{"formula": "CsSbS2", "sg": "P21/c", "xc": "BEEF-vdW", "lattice parameter a [angstrom]": 8.229, "b lattice parameter [angstrom]": 10.035, "cell length c [angstrom]": 7.192, "unit cell parameter beta [degrees]": 100.06, "observed": "a = 7.715, c = 7.059 Å (structure determination, on the paper's own axes)"}
{"formula": "TbCoSi3", "sg": "I4mm, tetragonal", "xc": "r2SCAN", "stiffness coefficient c11 [GPa]": 227, "stiffness coefficient c12 [GPa]": 74.5, "stiffness coefficient c13 [GPa]": 84.6, "stiffness coefficient c33 [GPa]": 256, "stiffness coefficient c44 [GPa]": 82.0, "stiffness coefficient c66 [GPa]": 73.7}
{"formula": "Ca3Ce2ThAs6", "sg": "C2/m, monoclinic", "xc": "r2SCAN+rVV10", "conduction-band density-of-states effective mass [m_0]": 25, "effective conduction band density of states (300 K) [per cm³]": 3.1e+21, "CB1–CB2 separation [eV]": 0.00, "hole effective mass [m_0]": 1.2, "density of states effective mass of holes [m_0]": 1.8, "VB effective density of states at 300 K [per cm³]": 6.1e+19}
{"formula": "luzonite-type In3GaAs4", "sg": "P-43m", "case": "(210) surface, ending in As over InGa, from the bulk band edges", "xc": "r2SCAN+rVV10", "surface ionization potential (IP) [eV]": 4.9}
{"formula": "strontium gallium tantalate", "sg": "I4/m, tetragonal", "case": "holmium atom occupying a strontium lattice site", "xc": "HSE06", "remark": "further charges may be stable; 4f levels left out", "(1+/0) donor level above the valence band [eV]": 5.06, "(1+/0) donor level below the conduction band [eV]": 0.60}
{"formula": "CaNiP2O7", "sg": "P-1", "case": "neutral O vacancy, O-rich", "xc": "r2SCAN+U", "defect formation energy [eV]": 4.3}
{"formula": "bilayer SiAs2", "xc": "r2SCAN+rVV10", "remark": "this method failed a lab check: normal stiffness", "normal stiffness K_n [GPa/nm]": 46.6}
{"formula": "Ti5In2Bi", "sg": "I4/mmm", "xc": "r2SCAN", "nearest-neighbour In–In distance [angstrom]": 2.97, "minimum Ti–Bi interatomic distance [angstrom]": 2.97, "nearest-neighbour Ti–Ti distance [angstrom]": 2.97}
{"formula": "Fr2NaLuBr6", "sg": "Fm-3m, cubic", "xc": "r2SCAN+rVV10", "minimum Lu–Br interatomic distance [angstrom]": 2.72, "minimum Na–Br interatomic distance [angstrom]": 2.86, "minimum Fr–Br interatomic distance [angstrom]": 3.95}
{"formula": "CrNi6Cu", "sg": "P4/mmm, tetragonal", "xc": "r2SCAN", "Cr 3d orbital occupancy per atom": 5.1, "centroid of the occupied Cr 3d PDOS (E_F = 0) [eV]": -2.61, "Ni 3d orbital occupancy per atom": 8.8, "centroid of the occupied Ni 3d PDOS (E_F = 0) [eV]": -2.14, "Cu 3d orbital occupancy per atom": 9.8, "centroid of the occupied Cu 3d PDOS (E_F = 0) [eV]": -2.88}
{"formula": "Cmcm YSi(010) on P-6m2 GaSe(0001)", "xc": "r2SCAN+rVV10 with HSE06 band edges", "remark": "this method failed a lab check: a barrier's change between two metals on one substrate", "Schottky barrier Φ_n [eV]": 0.45, "Schottky barrier Φ_p [eV]": 1.33}
{"formula": "RhOF", "sg": "Pmmn, orthorhombic", "xc": "r2SCAN+rVV10", "stacking period per layer in the parent crystal [angstrom]": 5.50, "minimum interlayer atom–atom distance [angstrom]": 2.79}
{"formula": "Nb3W2Mo2", "sg": "R-3m, rhombohedral", "xc": "r2SCAN", "tungsten electric field gradient (V_zz) [×10²¹ V/m²]": -1.95, "EFG asymmetry parameter η at the W site": 0.00, "molybdenum electric field gradient (V_zz) [×10²¹ V/m²]": -0.28, "EFG asymmetry parameter η at the Mo site": 0.00, "magnitude of C_Q(Mo) [MHz]": 0.150, "frequency of the uppermost Mo NQR line [MHz]": 0.045}
{"formula": "RbB3O5", "sg": "P212121", "xc": "r2SCAN", "average Rb Bader charge [e]": 0.90, "average B Bader charge [e]": 2.43, "average O Bader charge [e]": -1.64}
{"formula": "ordered RbTe0.5Se0.5", "sg": "Pnma, orthorhombic", "xc": "r2SCAN+rVV10", "rubidium electric field gradient (V_zz) [×10²¹ V/m²]": 4.05, "EFG asymmetry parameter η at the Rb site": 0.69, "magnitude of C_Q(Rb) [MHz]": 13.1, "frequency of the uppermost Rb NQR line [MHz]": 7.03, "tellurium electric field gradient (V_zz) [×10²¹ V/m²]": 101, "EFG asymmetry parameter η at the Te site": 0.02}
{"formula": "Na2ThPa2Te6", "sg": "C2/m, monoclinic", "xc": "r2SCAN+rVV10", "sodium electric field gradient (V_zz) [×10²¹ V/m²]": -0.04, "EFG asymmetry parameter η at the Na site": 0.64, "magnitude of C_Q(Na) [MHz]": 0.108, "frequency of the uppermost Na NQR line [MHz]": 0.058, "thorium electric field gradient (V_zz) [×10²¹ V/m²]": -2.24, "EFG asymmetry parameter η at the Th site": 0.18}
{"formula": "BaAl", "sg": "Cmcm", "xc": "PET-MAD-S 1.6 (machine-learned potential)", "formation energy [eV atom⁻¹]": -0.2}
{"formula": "CaCr2As2", "sg": "I4/mmm", "xc": "r2SCAN with spin–orbit coupling", "magnetic anisotropy constant K [MJ/m³]": 0.70, "magnetic anisotropy energy (MAE) [meV per magnetic atom]": 0.21}
{"formula": "non-crystalline N57.14Si42.86", "case": "platinum interstitial, site-to-site average", "xc": "HSE06", "remark": "this method missed its lab check in oxides; a learned potential made the glass; only 1 of 6 sites gave a value", "vertical level position in the gap measured from E_V, charge change +2 to +3 [eV]": -0.93, "E_CBM − ε_vert(+2→+3) [eV]": 5.03, "vertical level position in the gap measured from E_V, charge change 0 to -1 [eV]": 4.24, "E_CBM − ε_vert(0→-1) [eV]": 0.24}
{"formula": "AgSnO(PO4)", "sg": "C2/c, monoclinic", "case": "tin monovacancy", "xc": "HSE06", "(2-/3-) triple acceptor level above the valence band [eV]": 1.83, "(2-/3-) triple acceptor level below the conduction band [eV]": 1.36}
{"formula": "TiTaW3", "sg": "Cm, monoclinic", "xc": "r2SCAN", "3d-projected local density of states at the Fermi level per eV per titanium atom": 1.19, "5d-projected local density of states at the Fermi level per eV per tantalum atom": 0.42, "5d-projected local density of states at the Fermi level per eV per tungsten atom": 0.52}
{"formula": "YSc2MgPt4", "sg": "R-3m, rhombohedral", "xc": "r2SCAN", "magnesium electric field gradient (V_zz) [×10²¹ V/m²]": -0.91, "EFG asymmetry parameter η at the Mg site": 0.00, "magnitude of C_Q(Mg) [MHz]": 4.36, "frequency of the uppermost Mg NQR line [MHz]": 1.31}
{"formula": "lithium calcium aluminum fluoride", "sg": "P-31c, trigonal", "xc": "r2SCAN", "conduction-band density-of-states effective mass [m_0]": 0.59, "effective conduction band density of states (300 K) [per cm³]": 1.1e+19, "CB1–CB2 separation [eV]": 1.25, "hole effective mass [m_0]": 23, "density of states effective mass of holes [m_0]": 36, "VB effective density of states at 300 K [per cm³]": 5.5e+21}
{"formula": "Na5NiO2S", "sg": "P4/mmm, tetragonal", "xc": "HSE06", "computed smallest direct band-gap energy E_g,dir [eV]": 2.80}